Simulation summary

## Zr2GeC (space group R-3m)
LDA results
average DOS within approximately ±0.2 eV of the Fermi level: 0.396 states/eV per atom
mean Fermi speed: 5.232 10⁵ m/s

## Mg2CdZn2S5 (space group I-4m2)
r2SCAN results
average on-site force constant of Mg: 118 N/m
average on-site force constant of Cd: 104 N/m
average on-site force constant of Zn: 102 N/m
average on-site force constant of S: 136 N/m

## RbTlSe (space group P21/m)
r2SCAN+rVV10 results
ΔE_hull: 13 meV per atom
cohesive energy per atom: 2.83 eV atom⁻¹
mass per unit volume: 5.58 g cm⁻³
formation enthalpy with spin-orbit coupling: -0.848 eV atom⁻¹

## ReBr2Cl2 (space group C2/m)
r2SCAN+rVV10 results
magnetic moment per atom: 0.00 μB/atom

## thortveitite-type In2Si2O7(110) with a hexagonal Re(10-10) overlayer
r2SCAN+rVV10 results
remark: this method failed a lab check: work of separation
work of separation: 1.93 J/m^2

## Cs2Ba3(P2O7)2 (space group P212121)
HSE06 results
calculated energy band gap: 6.50 eV

## Ag2AlAsS4 (space group P1)
PBEsol results
calculated largest energy gap near the Fermi level: 1.109 eV
calculated energy gap between occupied and unoccupied states: 1.109 eV

## RbTlEr4Ta2W4O24 (space group P2)
PBE0 results
mass per unit volume: 8.47 g cm⁻³
energy above the convex hull of competing phases: 28 meV per atom

## MgS (space group R3m)
r2SCAN + spin-orbit coupling results
valence-band spin splitting Δ_v: 0.00 meV
energy separation of the spin-split conduction bands: 0.00 meV

## PdPt2Au (space group R-3m)
r2SCAN results
η_Q(Pd): 0.00

## YAgW2O8 (space group P2/c)
r2SCAN results
rms vibrational amplitude of silver along a single axis at T = 0 K: 0.044 Å
rms vibrational amplitude of yttrium along a single axis at T = 0 K: 0.039 Å
rms vibrational amplitude of tungsten along a single axis at T = 0 K: 0.030 Å
rms vibrational amplitude of oxygen along a single axis at T = 0 K: 0.059 Å

## InGa2P2As (space group Cm)
r2SCAN results
remark: without LO-TO splitting
ω_max(Γ): 367 cm⁻¹

## WO3 (space group P-421m), interstitial Cu atom (Cu_i), under the most favorable growth conditions for the defect
r2SCAN with HSE06 band edges results
remark: The perfect crystal gains by a distortion that a defect or a carrier set off in another calculation, so it is probably unstable at 0 K, and these numbers are for the undistorted form
energy of formation for net charge +2 with the electron chemical potential at the VBM: -3.53 eV
energy of formation for net charge +1 with the electron chemical potential at the VBM: -1.53 eV
energy of formation for net charge 0 with the electron chemical potential at the VBM: 0.93 eV

## In2S3 (space group R-3c)
GW (G0W0@LDA) results
calculated energy band gap: 1.19 eV
observed: In2S3 (I41/amd): band gap = 2.12 eV (powder, optical characterisation)

## PmSc(BO3)2 (space group R-3)
r2SCAN shifted to the HSE06 gap results
ordinary refractive index at 589 nm: 1.83
refractive index at 589 nm for light polarized along c: 1.77

## RbGd3F10 (space group P63mc)
r2SCAN shifted to the HSE06 gap results
n(0): 1.52
high-frequency dielectric constant: 2.31
real refractive index (589 nm): 1.53
long-wavelength birefringence: 0.001
birefringence (λ = 589 nm): 0.001
Abbe's number: 110

## PdSn4 (space group P4/nbm)
r2SCAN results
ρλ product along the least favorable axis: 15.6 ×10⁻¹⁶ Ω m²

## V2CuSn (space group P4/mmm)
r2SCAN results
volume: 15.3 Å³/atom

## Zr5SiSb3 (space group P63/mcm), dilute P solute
r2SCAN results
remark: it replaces Si; with a chemical potential of -1.56 eV for the replaced atom
enthalpy of solution from the pure element: -2.58 eV

## GdLaSn2O7 (space group Fd-3m), random-alloy phase
r2SCAN results
average sphere-integrated spin moment magnitude per Gd atom: 6.85 Bohr magnetons

## La2MgSb2 (space group P4/mbm)
r2SCAN+rVV10 results
reflectance dip wavelength: 480 nm
reflectance at the dip: 39 %

## Pa7Tl (space group Fm-3m)
r2SCAN results
thallium 6p occupation number per atom: 1.6
E_F-referenced center of mass of the occupied Tl 6p partial DOS: -1.78 eV

## AgPtAuF6 (space group P-31c)
r2SCAN results
shortest Pt–F bond length: 1.96 Å
shortest Ag–F bond length: 2.46 Å
shortest Au–F bond length: 2.46 Å

## YRuGa3 (space group Pm-3m), (111) surface, outermost layer a half-occupied layer of Y, subsurface 3 Ga
r2SCAN results
surface energy: 1.56 J/m^2